Simulation summary

Within r²SCAN, Sc2RhAu (space group P4/mmm) is found to have a calculated VBM–CBM gap of 0.00 eV.
Within HSE06, monoclinic Cu2SiS3 (space group Cc) (sheared by +5.4% between the [100] and [010] axes) is found to have an average nearest-neighbour interatomic distance of 2.178 angstrom, a min. Si–1NN distance of 2.085 angstrom and a maximum first-shell bond length around silicon of 2.238 angstrom.
Pm-3m NdHg(100) on I41md NbAs(001) was studied in r2SCAN+rVV10, where its shortest interatomic distance across the interface equals 3.07 angstrom.
Pt3S4 (space group R-3m) was studied in r2SCAN+rVV10, where its magnetization M equals 0.00 Bohr magnetons per atom.
Sr2CuUO6 (space group C2/m) was studied in HSE06, where its calculated VBM–CBM gap equals 3.25 eV.
Within LDA, SbInO3 (space group Cm) is found to have a hole effective mass mh* harmonically averaged over directions of 1.927 m₀.
Zn4P6N12Te (space group I-43m) was studied in r²SCAN, where its dω_max/dP equals 5.8 cm-1/GPa, its Gruneisen parameter of the highest phonon mode equals 0.85, its minimum phonon Gruneisen parameter with a low-frequency cutoff of 50 cm-1 equals -0.22 and its modulus of volume elasticity equals 167 GPa.
Within r2SCAN+rVV10, K2ZnTe2 (space group Ibam) is found to have a u_rms(K) along a at 298 K of 0.165 angstrom, an RMS atomic displacement (K, b axis, 298 K) of 0.163 angstrom, a √⟨u_c²⟩ of K at 298 K of 0.166 angstrom, a u_rms(Zn) along a at 298 K of 0.142 angstrom, an RMS atomic displacement (Zn, b axis, 298 K) of 0.145 angstrom and a √⟨u_c²⟩ of Zn at 298 K of 0.130 angstrom.
Within HSE06, Hg6ZnCd5Se4Te8 (space group Fmm2) (sheared by +3.6% between the [100] and [010] axes) is found to have a calculated direct gap Eg,dir of 0.468 eV.
Within LDA (VWN), Ru5AuGa6 (space group Immm) is found to have a near-Fermi-level density of states (DOS, window half-width ≈ 0.4 eV) of 0.513 states/eV per atom.
Within r2SCAN with independent particles and HSE06's gap, where absorption reaches 1 per μm, Bi2TiO5 (space group Cmc2_1) is found to have a photon energy at which the absorption coefficient reaches 1 μm⁻¹ of 3.99 eV.
InGa2Al3Sb6 (space group R3) was studied in LDA, where its calculated VBM–CBM gap equals 0.37 eV.
CsRbS (space group R-3m) was studied in PET-OMAD-S (machine-learned potential), where its frequency of the lowest Γ-point optical mode (negative values denote imaginary frequencies) equals 40.09 1/cm, its mean κ_lat (T = 300 K) equals 1.215 W/m-K, its phonon thermal conductivity κph in the plane normal to c at 300 K equals 1.222 W/m-K, its c-axis component of the lattice thermal conductivity tensor at 300 K equals 1.202 W/m-K and its mean phonon thermal conductivity κph at 300 K, excluding phonon-isotope scattering equals 1.216 W/m-K.
Within WC, BaMgPO4F (space group C2/c) is found to have a formation energy from the elements of -3.09 eV/atom.
When GaSb (P63mc) is measured, the band gap is 0.84 eV (nanostructure, monochromated valence EELS onset). 2H-gallium(III) antimonide was studied in LDA, where its calculated VBM–CBM gap equals 0.00 eV.
K4NdAc3S8 (space group R-3m) was studied in r2SCAN+rVV10 (remark: 4f levels left out), where its energy above the hull (EAH) equals 6 meV per atom, its crystal density equals 4.30 g/cm3 and its SOC-corrected formation energy equals -2.162 eV/atom.
Within r2SCAN+U and HSE06, NaNi(SO4)F (space group C2/c) is found to have a vibrational frequency with the highest IR intensity of 1096 1/cm, an IIR of the strongest band of 1000 km/mol, a sum of IR intensities of 3941 km/mol and a largest ωLO among the polar modes of 1198 1/cm.
Within r2SCAN+D3(BJ), the (010) surface of Sr2LuNbO6 (space group P21/c) (11.6 Å film) is found to have an E_surf of 1.48 J/m2.
LaYGe2 (space group Amm2) was studied in PBEsol, where its frequency of the lowest Γ-point optical mode (negative values denote imaginary frequencies) equals 105.4 1/cm, its electron-phonon coupling constant λ equals 0.368 and its mean free path le of conduction electrons at 300 K equals 4.548 nm.
Within r²SCAN, WMoO6 (space group Amm2) is found to have a vibrational frequency with the highest IR intensity of 121 1/cm, an IIR of the strongest band of 5362 km/mol, a sum of IR intensities of 18390 km/mol and a largest ωLO among the polar modes of 998 1/cm.
Within r²SCAN, BiPdIrO6 (space group P4_2nm) is found to have a resistivity–mean free path product along the worst axis of 157 ×10⁻¹⁶ Ω m² and a degree of spin polarization of the current of -2 %.
Br on N's site in beta-Si3N4 (space group P63/m) (site 2c at 1/3 2/3 0.25) was studied in r2SCAN with HSE06 band edges (remark: further charges may be stable), where its number of unpaired electrons (q = +2) equals 0.00, its number of unpaired electrons (q = +1) equals 1 and its number of unpaired electrons (q = 0) equals 0.00.
Cd3Se2Te (space group P3m1) was studied in Stillinger-Weber (force field), where its frequency of the lowest Γ-point optical mode (negative values denote imaginary frequencies) equals 30.00 1/cm.
Within r²SCAN, TaFeCoAl (space group F-43m) is found to have a magnitude of the Fe spin magnetic moment with spin-orbit coupling of 1.37 Bohr magnetons and a magnitude of the Co spin magnetic moment with spin-orbit coupling of 1.20 Bohr magnetons.
Within r²SCAN, Mg2PdAg (space group P4/mmm) is found to have a compression modulus of 83 GPa.
C21H10BrClMnNO4 (space group P-1) was studied in r2SCAN+rVV10, where its energy above the hull (EAH) equals 313 meV per atom, its cohesive energy per atom equals 5.50 eV/atom and its crystal density equals 1.83 g/cm3.
PbB2SnO6 (space group R-3) (uniaxial [0001] strain of +2%) was studied in PBEsol, where its frequency of the lowest Γ-point optical mode (negative values denote imaginary frequencies) equals 81.39 1/cm, its one-third of the trace of the high-frequency dielectric tensor equals 4.028, its zero-frequency electronic refractive index (directional average) equals 2.007 and its extraordinary minus ordinary refractive index equals -0.088.
Experiment gives YCu (Pm-3m) a = 3.476 Å. CsCl-type YCu was studied in r²SCAN, where its a-axis length equals 3.464 angstrom.
Within HSE06, H_i–H_i in HfZrO4 (hafnium zirconate) (space group Pc) (modeled as an ordered alloy) is found to have a net magnetic moment of the defect with charge +2 of 0 Bohr magnetons, a net magnetic moment of the defect with charge 0 of 0 Bohr magnetons and a net magnetic moment of the defect with charge -2 of 0 Bohr magnetons.
Within HSE06, CrSnO2 (space group P6_3/mmc) (moments alternating up-down-up-down) is found to have a calculated VBM–CBM gap of 0.00 eV.
Mg7TiV8O16 (space group P-1) was studied in HSE06, where its largest atomic magnetic moment equals 2.18 Bohr magnetons, its magnetisation μ0M equals 0.00 T and its energy of the lowest non-ferromagnetic order relative to the ferromagnetic state equals -288 meV per magnetic atom.
Within r²SCAN, BaB2C2 (space group I4/mcm) (at 600 kelvin) is found to have a phonon thermal conductivity along the a axis of 22 W/m-K, a κL along b of 22 W/m-K and a lattice thermal conductivity along [001] of 6.8 W/m-K.